B3LYP predicts that Li2In2GeS6 in Cc has an atomic volume of 24 A^3/atom. Experiment gives it a volume of 22.29 Å³/atom (296 K, diffraction).
DFT-PBEsol gives Ti4Si2CN in P-3m1 a computed band gap of 0.0 eV.
MACE-MPA-0 (machine-learned potential) gives TiPt6Pd in P4/mmm a lowest optical-branch frequency at the BZ center (negative for an imaginary mode) of 78.66 cm-1.
r²SCAN+rVV10 gives the (110) surface of Cs2HfI6 in Fm-3m (ending in half a plane of I over Cs2HfI2, from the bulk band edges) an E_vac − E_VBM of 6.1 eV.
r²SCAN+rVV10 predicts that CsTiPS5 in P-1 has an electron mass parallel to the b-axis of 1.1 mₑ.
r²SCAN+DMFT at 600 K with a fixed double counting, paramagnetic gives La2MnRuP2O2 in P-4m2 (double counting: fixed, bands: r2scan, kelvin: 600) a DMFT bandgap E_g in the PM phase of 0.0 eV, a local magnetic moment at long times in dynamical mean-field theory of 1.80 μB and an instantaneous local moment from dynamical mean-field theory of 2.54 μB.
r²SCAN+rVV10 gives Cu3Au(111) on top of Mg-ended KMgF3(001) (cubic perovskite structure) (remark: this method failed a lab check: a work of adhesion's change between two substrates) a work of separation of 0.50 J/m², an adhesion energy W_ad (capped at twice the metal's surface energy) of 0.50 J/m² and an equilibrium wetting angle θ_eq of 134 degrees.
DFT-r2SCAN predicts that La7Y in P-6m2 has a principal component of the electric field gradient at the yttrium site of 0.75 ×10²¹ V/m² and a quadrupole asymmetry parameter for yttrium of 0.00.
r²SCAN+U shifted to the HSE06 gap predicts that Ba2CrO4 in P21/c has an index of refraction at 589 nm for light polarized 8° from the c-axis of 1.94, an index of refraction at 589 nm approximately perpendicular to the bc-plane of 1.98 and a refractive index n_b at 589 nm of 2.02.
r²SCAN + spin-orbit coupling gives TlRhMo2O8 in P-3m1 a spin-orbit-induced spin splitting in the valence band of 0.00 meV, a spin-splitting parameter α of the valence band of 0.00 eV Å, a spin-splitting energy ΔE (CB) of 0.00 meV and a coefficient α of the linear-in-k spin splitting in the conduction band of 0.00 eV Å.
DFT-r2SCAN predicts that the Zr3Ni/SiO2 interface (remark: a learned potential made the glass) has an effective work function of 3.481 eV, a work function of the separated electrode of 3.315 eV and a work of separation W_sep without relaxation of 2.704 J/m².
HSE06 + spin-orbit coupling gives conduction electrons in Cu2InBSe4 in I-4 a Seebeck coefficient S at T = 900 K and doping concentration 1e+18 cm⁻³ of -402 μV/K, a Seebeck coefficient S at T = 900 K and doping concentration 1e+19 cm⁻³ of -215 μV/K and a Seebeck coefficient S at T = 900 K and doping concentration 1e+20 cm⁻³ of -101 μV/K.